First-principles data

crystal & symmetry & case & measured & theory & remark & result \\
\hline
LiAlSi & F-43m & holes & - & r²SCAN + spin-orbit coupling & The undoped crystal's own electrons and holes change the coefficient by 10 μV/K or more up to 10¹⁹ per cm³ at 600 K and up to 10²⁰ at 900 K, and the second set's often at heavier doping and lower temperature too. Those values hang on the gap, and on giving electrons and holes the same relaxation time. r2SCAN usually makes a gap too narrow. HSE06 gives these bands a gap of 0.47 eV & thermoelectric power (TEP) at 600 K with doping of 1e+18 per cubic centimetre 110 uV/K; thermoelectric power (TEP) at 600 K with doping of 1e+19 per cubic centimetre 330 uV/K; thermoelectric power (TEP) at 600 K with doping of 1e+20 per cubic centimetre 200 uV/K; thermoelectric power (TEP) at 600 K with doping of 1e+21 per cubic centimetre 61 uV/K \\
monoclinic ordered Rb1.5Na0.5CeSe3 & C2/m, #12 & - & - & r²SCAN+rVV10 & - & energy above the convex hull 0.0 meV atom⁻¹; cohesive energy per atom 4.09 eV atom⁻¹; volumetric mass density 4.55 g/cm^3 \\
tetragonal AlCuGeS4 & I-4, #82 & at a temperature of 600 K & - & DFT-r2SCAN & - & phonon thermal conductivity 4.2 W/m-K; κ_lat without phonon-isotope scattering 4.2 W/m-K; polycrystalline lattice thermal conductivity (100 nm grain size) 2.2 W/m-K; lattice contribution to the thermal diffusivity 2.1 mm²/s; isochoric heat capacity Cv 1.96 MJ/(m³ K); mode-heat-capacity-weighted average anharmonic linewidth as a percentage of frequency 3.8 \\
diaspore (aluminum oxyhydroxide) & Pnma, #62 & - & bulk modulus 145.3 GPa (ultrasonics by Haussühl) & AM05 & - & bulk modulus B 157 GPa \\
tetragonal Ni2CaGeSi & I4mm, #107 & - & - & DFT-r2SCAN & metallic, and in good metals electrons carry most of the heat & Pugh's ductility index (B/G) 1.92; compressional wave velocity 5.70 km/s; transverse acoustic velocity 3.16 km/s; average speed of sound 3.52 km/s; characteristic Debye temperature Θ 418 K; amorphous limit of the lattice thermal conductivity 1.1 W/m-K \\
monoclinic ULa2Ca3P6 & C2/m, #12 & - & - & r²SCAN+rVV10 & - & energy above the convex hull 51 meV atom⁻¹; cohesive energy per atom 4.98 eV atom⁻¹; volumetric mass density 4.54 g/cm^3; energy of formation including the spin-orbit interaction -1.461 eV atom⁻¹ \\
PtS2 & R-3m & - & PtS2 (P-3m1): highest zone-centre phonon 343 cm⁻¹ (film, Raman) & r²SCAN+rVV10 & without LO-TO splitting & top zone-centre optical mode 347 1/cm \\
cubic BiCo6Sc12 & Im-3, #204 & - & - & DFT-r2SCAN & - & Bi 6p orbital occupancy per atom 4.1; mean energy of the filled bismuth 6p states measured from the Fermi level -3.29 eV \\
tetragonal IrRuBaGe2 & I-4m2, #119 & - & - & DFT-r2SCAN & - & partial DOS of Ba 5d states at E_F per eV and Ba atom 0.28; partial DOS of Ru 4d states at E_F per eV and Ru atom 0.66; partial DOS of Ir 5d states at E_F per eV and Ir atom 0.29; partial DOS of Ge 4s states at E_F per eV and Ge atom 0.046; partial DOS of Ge 4p states at E_F per eV and Ge atom 0.20 \\
BaLu2Se4 & Pnma & - & - & r²SCAN+rVV10 & - & avg. Bader vol. (Ba) 26.3 Å^3; avg. Bader vol. (Lu) 14.7 Å^3; avg. Bader vol. (Se) 34.1 Å^3 \\
Y4AgZn & P4/mmm & (110) surface, 10.0 Å film & - & DFT-PBEsol & - & WF 3.13 eV \\
trigonal SrSnS2O8 & P-3, #147 & - & - & DFT-r2SCAN & - & formation energy per atom -1.86 eV atom⁻¹ \\
triclinic Ag5NaCl12 & P-1, #2 & - & - & r²SCAN+rVV10 & - & electron effective mass along a direction 16° from [11−1] 12 m0; electron effective mass along a direction 12° from [111] 21 m0 \\
tetragonal Ti6CSb2 & I4/mmm, #139 & 121Sb Mössbauer spectrum & - & DFT-r2SCAN & - & antimony isomer shift referenced to InSb 2.78 mm/s; Mössbauer quadrupole coupling of antimony 1.52 mm/s; EFG tensor eigenvalue V_zz for Sb -3.46 ×10²¹ V/m²; electric field gradient asymmetry η at the antimony nucleus 0.54 \\
orthorhombic Ga2LaCa3 & Pmc21, #26 & - & - & DFT-r2SCAN & - & colour parameter L* 79; CIE a* 0.00; b* 7; chroma in the CIE L*a*b* colour space 7 \\
tetragonal ordered GeS0.25Se0.5Te0.25 & P4/mmm, #123 & - & - & DFT-PBEsol & - & c44 19.78 GPa; Poisson's ratio (Voigt–Reuss–Hill average) 0.239; polycrystalline P-wave velocity 4.527 km/s; speed of sound (shear waves, polycrystal) 2.650 km/s; θ_D from the mean sound velocity 312.0 K \\
Li2H4O2BrI & Pmm2 & - & - & DFT-PBEsol & - & polycrystalline shear modulus in the Voigt-Reuss-Hill approximation 12.19 GPa; modulus of elasticity (Hill average) 31.39 GPa; Poisson's ratio (Voigt–Reuss–Hill average) 0.288; polycrystalline P-wave velocity 3.617 km/s; speed of sound (shear waves, polycrystal) 1.974 km/s \\
tetragonal RuMn4Ti5 & P4/mmm, #123 & - & - & DFT-r2SCAN & - & V/N 13.9 Å³ per atom \\
cubic PtBiTe & P213, #198 & - & - & DFT-r2SCAN & - & shear modulus 38 GPa; elastic modulus (E) 100 GPa \\
monoclinic AuCu2Ge4 & C2/m, #12 & - & - & DFT-r2SCAN & - & bulk modulus B 101 GPa \\
Hf2TiIr2In3 & Amm2 & (010) surface, ending in TiIn over In & - & DFT-r2SCAN & - & WF 4.14 eV \\
alpha-magnesium pyrovanadate & P21/c, #14 & point defect Li_Mg, on the 4e position, fractional coordinates 0.31, 0.11, 0.18 & - & r²SCAN with HSE06 band edges & - & number of unpaired electrons in the +1 charge state 0.00; number of unpaired electrons in the 0 charge state 1; number of unpaired electrons in the -1 charge state 0.00 \\
tetragonal FeMnScGe2 & I-4m2, #119 & - & - & DFT-r2SCAN & - & shear modulus 53.1 GPa; elastic modulus (E) 135 GPa; ν 0.27; volumetric mass density 6.36 g/cm^3; hydrostatic bulk modulus 95.2 GPa; elastic anisotropy (universal index) 0.72 \\
SrPdP & P63/mmc & - & - & DFT-r2SCAN & - & EPC constant λ 0.47; partial λ of the lowest three phonon branches relative to λ_tot 33 %; SC transition temperature (Tc) 0.72 K; T_c^aniso 1.1 K; McMillan superconducting critical temperature 0.83 K; superconducting transition temperature from the Allen–Dynes formula 0.84 K \\